Calculated properties

compound & space group & case & lab value & method & remark & result \\
\hline
Cs$_2$AuAs & Cmcm, No. 63 & +0.75% biaxial strain in the (001) plane & - & AM05 & - & energy relative to the unstrained structure 0.355 meV atom⁻¹; mean in-plane stress (negative in compression) 0.222 GPa \\
C$_{14}$H$_{14}$F$_6$N$_2$O$_6$S$_2$ & P$\bar{1}$, No. 2 & - & - & r²SCAN+rVV10 shifted to the HSE06 gap & - & energy at which direct absorption first reaches 1 per micrometre 4.05 eV; calculated absorption onset energy minus bandgap 0.06 eV; 589 nm absorption coefficient due to k-conserving transitions 0.00 per μm; ideal solar cell efficiency for a 0.5 μm thick absorber with direct absorption only 0.0 % \\
Cs$_2$MgPu$_2$Se$_6$ & C2/m, No. 12 & - & - & r²SCAN+rVV10 & - & electron effective mass along [010] 8.8 m_e; electron effective mass along the a axis 11 m_e \\
Hf$_8$RhPd$_3$ & P4/mmm, No. 123 & - & - & r2SCAN meta-GGA & - & volume per atom 19 A^3/atom \\
ordered MgIn$_2$Se$_{1.5}$S$_{2.5}$ & Cm, No. 8 & - & - & HSE06 hybrid DFT & - & calculated energy band gap 1.4 eV \\
CsCeTa$_2$O$_7$ & P4/mmm, No. 123 & - & - & r²SCAN+U & - & average partial charge on cesium by Bader partitioning 0.90 e; average partial charge on cerium by Bader partitioning 2.19 e; average partial charge on tantalum by Bader partitioning 2.98 e; average partial charge on oxygen by Bader partitioning -1.29 e \\
Ag3Sb11 & Cm & - & - & HSE06 hybrid DFT & - & calculated direct band gap 1.010 eV; direction-averaged hole mass m$_h$ (harmonic mean) 0.564 m_e \\
IrCo2NiAl4 & R-3m & - & - & HISS & - & calculated energy band gap 0.0 eV \\
ScIrAu$_2$ & P4/mmm, No. 123 & - & - & r2SCAN meta-GGA & - & ρλ figure of merit along the worst transport axis 55.9 ×10⁻¹⁶ Ω m² \\
ordered Ge$_{0.125}$Si$_{0.875}$ & R3m, No. 160 & - & - & HSE06 hybrid DFT & - & E$_f$ 0.0 eV per atom \\
Be$_3$Mg$_3$S$_5$Te & P3m1, No. 156 & - & - & r2SCAN meta-GGA & - & lowest zone-center optical phonon frequency (negative if imaginary) 43.00 cm⁻¹ \\
Cd5Se4S & P3m1 & Se vacancy, site 1b at 1/3 2/3 0.82, in the growth that favours it most & - & r²SCAN+rVV10 with HSE06 band edges & further charges may be stable & ΔH$_f$ (E$_F$ = E$_{VBM}$ + E$_g$/2) 1.16 eV \\
Ca$_3$MgIr$_3$ & Cmcm, No. 63 & - & - & r2SCAN meta-GGA & - & density of states at the Fermi level 0.29 per eV per atom \\
Ta$_2$O$_5$-Bi$_2$O$_3$-TiO$_2$-HfO$_2$ glass (26 mol% TiO$_2$, 15.4 mol% Bi$_2$O$_3$ and 11.4 mol% HfO$_2$, balance Ta$_2$O$_5$) & - & - & - & r²SCAN+rVV10 & a learned potential made the glass; this method failed its lab check; its conductivities tend to be low & Allen–Feldman thermal conductivity κ$_{AF}$ at T = 600 K 0.813 W m-1 K-1 \\
Sr2MnNi3Ge4 & P-4m2 & - & - & r2SCAN meta-GGA & - & net magnetization 0.3 Bohr magnetons per atom \\
ordered Ba$_{0.5}$Sr$_{0.5}$Pd$_2$Si & P$\bar{6}$m2, No. 187 & - & - & r2SCAN meta-GGA & - & average partial charge on barium by Bader partitioning 1.26 e; average partial charge on strontium by Bader partitioning 1.42 e; average partial charge on palladium by Bader partitioning -0.75 e; average partial charge on silicon by Bader partitioning 0.16 e \\
Mn$_4$SiSb$_2$ & I4/mcm, No. 140 & - & - & r2SCAN meta-GGA & - & Mn 3d partial density of states at the Fermi level per eV per Mn atom 0.56; Si 3p partial density of states at the Fermi level per eV per Si atom 0.15; Sb 5s partial density of states at the Fermi level per eV per Sb atom 0.019; Sb 5p partial density of states at the Fermi level per eV per Sb atom 0.20 \\
As$_9$S$_{85}$Se$_6$ glass & - & - & - & r²SCAN+rVV10 & a learned potential made the glass; this method failed its lab check; its conductivities tend to be low & Allen–Feldman thermal conductivity κ$_{AF}$ at 300 K 0.155 W m-1 K-1; heat diffusivity at 300 K 0.116 mm²/s \\
Ba2SrTi3O9 & Amm2 & - & - & MACE-MPA-0 (machine-learned potential) & - & lowest zone-center optical phonon frequency (negative if imaginary) -86.04 cm⁻¹ \\
CsIr$_2$B$_2$ & I4/mmm, No. 139 & - & - & r²SCAN+rVV10 & - & B$_0$ 76 GPa \\
CrFe$_3$ & Immm, No. 71 & - & - & r2SCAN meta-GGA & - & σ$_{abs}$/V for a small spherical nanoparticle in water at λ = 400–700 nm 9.6 μm²/μm³; σ$_{abs}$/V for a small spherical nanoparticle in water at λ = 700–1350 nm 4.0 μm²/μm³ \\
Cu$_2$HgSnSe$_4$ & I$\bar{4}$, No. 82 & - & - & r²SCAN+rVV10 & - & net magnetization 0.0 Bohr magnetons per atom \\
SnPtS$_3$Se & Cm, No. 8 & Se-site P (PSe) (next to 3 Sn), 1 in 6 & - & rVV10 & - & ΔE$_{sub}$ 1.5 eV \\
ytterbium dibromide & Pbca, No. 61 & - & - & r²SCAN+rVV10 & - & stiffness matrix element C$_{44}$ 20.3 GPa; stiffness matrix element C$_{55}$ 14.9 GPa; stiffness matrix element C$_{66}$ 13.6 GPa \\
CaZn$_2$Ge$_2$ & P4/nmm, No. 129 & - & - & r2SCAN meta-GGA & - & density of states at the Fermi level 0.20 per eV per atom \\
Y$_2$Co$_7$ & R$\bar{3}$m, No. 166 & - & - & r2SCAN meta-GGA & - & energy above hull (E$_{hull}$) 35 meV atom⁻¹; cohesive energy per atom 4.68 eV per atom; crystal density 7.57 g cm⁻³ \\
La$_5$YO$_9$ & P3m1, No. 156 & - & - & DFT (PBEsol) & - & lowest zone-center optical phonon frequency (negative if imaginary) 51.45 cm⁻¹; mean high-frequency relative permittivity 4.841; mean phonon thermal conductivity κ$_{ph}$ at a temperature of 300 K 2.412 W m-1 K-1; in-plane (⊥ c) lattice thermal conductivity at 300 K 2.538 W m-1 K-1; κ$_L$ along the c axis at 300 K 2.161 W m-1 K-1; directionally averaged lattice thermal conductivity at 300 K without isotope scattering 2.413 W m-1 K-1 \\
LiH$_3$As$_2$O$_7$ & C2/m, No. 12 & - & - & r2SCAN meta-GGA & - & electron band mass 0.56 m_e \\
Ca2CoTeO6 & P21/c & - & ordered moment = 2.37 μB (for Co, at 2.2 K, by neutron diffraction, on a powder) & HSE06 hybrid DFT & - & largest on-site spin moment 2.708 μB \\
Ba$_3$MgGeN$_4$ & Pnna, No. 52 & - & - & r2SCAN meta-GGA & - & rate of change of the band gap with pressure 54.7 meV/GPa; calculated derivative of the band gap with respect to ln V -3.84 eV; calculated rate of change of the minimum vertical gap with the natural logarithm of volume -3.38 eV; bulk modulus (K) 70.2 GPa \\
InSbSe & Cm, No. 8 & - & - & HSE06 hybrid DFT & - & clamped-ion dielectric permittivity ε(∞) 7.50; RI 2.74; double refraction 0.380; sub-gap reflectivity R 0.216; α$_e$ 16.4 Å³ per formula unit \\
(001)-oriented MoAl$_4$ surface & Cm, No. 8 & terminated by Mo over 2 Al & - & r2SCAN meta-GGA & - & workfunction 3.7 eV \\